crystal & space group & case & functional & remark & result & experiment \\
\hline
AgSiAs & R3m & - & PBEsol on HSE06 bands + spin-orbit coupling & doubtful & directionally averaged electron mobility at 300 K 1707 cm²/Vs; basal-plane electron mobility at 300 K 1713 cm²/Vs & - \\
LiZnP & F-43m & at 3 GPa & PBEsol on HSE06 bands + spin-orbit coupling & - & directionally averaged electron mobility at 300 K 272.8 cm²/Vs; direction-averaged hole drift mobility at 300 K 164.6 cm²/Vs & LiZnP (F-43m) at ambient pressure: electron mobility 5.7 cm²/(V s), hole mobility 25 cm²/(V s) (295 K, Hall mobility, van der Pauw Hall effect) \\
Si5C3 & I-42m & uniaxial strain ε = +1.5% along [001] & PBEsol on HSE06 bands + spin-orbit coupling & doubtful & directionally averaged electron mobility at 300 K 2496 cm²/Vs; μ_e along the stress axis at 300 K 1500 cm²/Vs; average μ_e perpendicular to the stress direction at T = 300 K 2994 cm²/Vs; direction-averaged hole drift mobility at 300 K 227.8 cm²/Vs; hole mobility parallel to the applied stress at 300 K 166.2 cm²/Vs; mean hole mobility transverse to the applied stress at 300 K 258.6 cm²/Vs & - \\
chalcopyrite BeSiN2 & I-42d & -1.5% biaxial strain in the (100) plane & PBEsol on HSE06 bands + spin-orbit coupling & doubtful & directionally averaged electron mobility at 300 K 1478 cm²/Vs; average electron mobility in the strained plane at 300 K 1332 cm²/Vs & - \\
MgZnO2 & P-6m2 & +1% biaxial strain in the (10-10) plane & PBEsol on HSE06 bands + spin-orbit coupling & - & directionally averaged electron mobility at 300 K 195.3 cm²/Vs; average electron mobility in the strained plane at 300 K 190.9 cm²/Vs; electron drift mobility at 300 K, perpendicular to the strain plane 204.1 cm²/Vs & - \\